Within r2SCAN meta-GGA, Hf3ZrC2 (R-3m) is found to have a mean atomic volume of 16.6 Å³ per atom. As measured, unstrained NbSrO3 (Pnma) has a volume of 13.07 Å³/atom (diffraction). cubic NbSrO3 (under biaxial strain of -1% in the (001) plane) was studied in MACE-MPA-0 (machine-learned potential), where its mean atomic volume equals 13.4 Å³ per atom. Y2SiO4S (Pbcm) was studied in r2SCAN meta-GGA, where its mean atomic volume equals 14.0 Å³ per atom. Within r2SCAN meta-GGA, Re2Sr2BaO9 (R-3m) is found to have a mean atomic volume of 13.0 Å³ per atom. C7H3N2NaO6 (P3_121) was studied in r²SCAN+rVV10, where its mean atomic volume equals 10.8 Å³ per atom. BaMo2O4 (Fd-3m) was studied in r²SCAN+U, where its mean atomic volume equals 15.3 Å³ per atom. Zn4RuCe2 (P4/nmm) was studied in r2SCAN meta-GGA, where its mean atomic volume equals 18.8 Å³ per atom. Within HSE06 hybrid DFT, WRb2OCl5 (I4mm) is found to have a mean atomic volume of 28.3 Å³ per atom.